Computed values

r2SCAN+rVV10 predicts that CsSi4(SeH)3Se7 (P-1, no. 2) has a maximum n⁷p²/(ρv) for Brillouin scattering of 1919.3 10⁻⁹ m² s/kg, a pressure coefficient of the mean refractive index of 124.99 10⁻³ per GPa, a largest stress-optical coefficient of 78.32 per TPa and a max. AOFM for longitudinal acoustic waves of 320.7 10⁻¹⁵ s³/kg.

DFT-HSE06 predicts that K2CdSn4 (Imm2) has a calculated min. direct gap of 1.03 eV.

VASP (PBE+U) predicts that Al12Ga24N36:C has an energy level above the valence-band maximum (VBM) of 1.136 eV, an energy barrier for hole capture of 0.326 eV, a base-10 logarithm of the hole capture coefficient of -8.11 cm³/s and an emission energy of 2.42 eV.

DFT-PBEsol predicts that BaPb2As2 (P-3m1) has an arithmetic mean of the Voigt and Reuss shear moduli of 7.35 GPa, an E_VRH of 20.68 GPa, a C11 of 56.37 GPa, a C12 of 51.72 GPa, a C13 of 25.75 GPa and a C33 of 37.54 GPa.

r2SCAN+D4 predicts that ThGeTe (I4/mmm, no. 139) has a calculated energy band gap of 0.00 eV.

PET-MAD-S 1.6 (machine-learned potential) predicts that LaRuSi3 (I4mm, no. 107) has a heat of formation of -0.72 eV atom⁻¹.

PBE0 predicts that GaAl2N3 (P3m1, no. 156) has a calculated direct band gap of 5.044 eV. Measurements on GaAl2N3 (alloy, P63mc) find a band gap of 4.87 eV (film, optical transmittance and reflectance).

DFT-PBEsol gives wurtzite boron nitride (at 6 GPa) (remark: without LO-TO splitting) an ω_max(Γ) of 1128 1/cm. Experimentally, BN (hexagonal, AA' stacking, P63/mmc) at ambient pressure has a highest zone-centre phonon of 1366 cm⁻¹ (Raman spectroscopy).

DFT (LDA) gives zinc-blende gallium phosphide (F-43m, no. 216) (ε_biax = -1% in the (001) plane) an electron effective mass of 0.31 m₀. Experiment gives GaP (F-43m) an electron mass of 0.25 m_e (n-type, cyclotron mass, B along [100], pulsed-field cyclotron resonance).

DFT-r2SCAN predicts that Ca2CoNbO6 (P2_1/c, no. 14) has a cell volume per atom of 11.0 Å³ per atom.

DFT-r2SCAN gives Tl4Al3Ge3O12I (P-43n, no. 218) a magnetization M of 0.00 μB per atom.

DFT-r2SCAN gives 2H-LiNbS2 (P63/mmc) a heat of formation of -1.50 eV atom⁻¹.